Calculated properties

| Crystal | Space group | System | Functional | Remark | Mean atomic volume [Å3/atom] | experiment |
|---|---|---|---|---|---|---|
| IrPtSi | P4/nmm | - | SevenNet-l3i5 (machine-learned potential) | - | 15.1 | - |
| UOsGa5 | P4/mmm | +3% biaxial strain in the (100) plane | CHGNet 0.3.0 (machine-learned potential) | - | 18.7 | - |
| orthorhombic InMg | No. 51 | - | DFT (r2SCAN) | - | 22.8 | InMg (P4/mmm): volume 23.03 Å³/atom (diffraction) |
| triclinic C8H14N4OS | No. 2 | - | r2SCAN+rVV10 | - | 8.9 | - |
| tetragonal Sc2Y2Si2N | No. 139 | - | DFT (r2SCAN) | - | 19.8 | - |
| ScTiCu4Sn2 | P4/mmm | - | DFT (r2SCAN) | - | 15.6 | - |
| rhombohedral SnPb2Zr4Hf2C4 | No. 160 | - | DFT (r2SCAN) | - | 17.5 | - |
| Y2InSbTe6 | Cm | - | rVV10 | - | 34.7 | - |
| tetragonal MnCs2F2Cl4 | No. 139 | - | DFT (PBEsol) | - | 26.6 | - |
| TaAs | I41md | +1% uniaxial strain along [001] | SOGGA11 | - | 18.0 | - |
| tetragonal AgNaPo | No. 129 | - | DFT-LDA | - | 25.2 | - |
| cubic ordered LaSe0.75S0.25 | No. 221 | - | DFT (r2SCAN) | - | 27.8 | - |
| rhombohedral La8As3NTe4 | No. 166 | - | r2SCAN+rVV10 | - | 30.0 | - |
| cubic USrBa2O6 | No. 225 | - | DFT (r2SCAN) | - | 17.7 | - |
| monoclinic PuCu2K2Te4 | No. 12 | - | r2SCAN+rVV10 | - | 29.6 | - |
| CdSnSb2 | I-42d | - | r2SCAN+rVV10 | - | 34.4 | - |
| half-Heusler TiCoSb | F-43m | - | HSE06+D3 | - | 15.7 | - |
| CoPt5P | P4/mmm | - | DFT (r2SCAN) | - | 14.9 | - |
| Cr5Pb | Cmmm | - | DFT (r2SCAN) | doubtful: it relaxed to a cell whose proportions differ from the given one's by over 8% | 16.3 | - |
| In2Al3PAs4 | I-4m2 | - | r2SCAN+D3(BJ) | - | 24.1 | - |
| monoclinic InHg2CuSe4 | No. 8 | - | DFT (r2SCAN) | - | 27.0 | - |
| monoclinic KSi2As3 | No. 15 | - | DFT (r2SCAN) | - | 25.4 | - |
| cubic InN | No. 216 | at 5 GPa | GFN1-xTB (tight binding) | - | 16.4 | InN (P63mc) at ambient pressure: volume 15.39 Å³/atom (diffraction) |
| tetragonal Al2ZnAuY | No. 107 | - | hybrid DFT (HSE06) | - | 19.1 | - |
| tetragonal CrMnMg6O8 | No. 123 | - | r2SCAN+U | - | 9.7 | - |
| trigonal Nb2TiS6 | No. 164 | - | vdW-DF3-opt2 | - | 18.6 | - |
| rhombohedral Sc3N2 | No. 166 | - | DFT (r2SCAN) | - | 14.3 | - |
| trigonal Bi2ZnMg2 | No. 156 | - | DFT (r2SCAN) | - | 26.5 | - |
| tetragonal RbPO3 | No. 114 | - | DFT (r2SCAN) | - | 16.3 | RbPO3 (P21/c): volume 16.50 Å³/atom (diffraction) |
| BeZn2SSe2 | Imm2 | - | DFT (r2SCAN) | - | 19.8 | - |
| tetragonal Ir2TaZr | No. 123 | - | DFT (r2SCAN) | - | 16.8 | - |
| triclinic C34H44 | No. 2 | at 0.5 GPa | HSE06+D3 | - | 7.9 | C34H44 (P-1) at ambient pressure: volume 8.63 Å³/atom (223 K, diffraction) |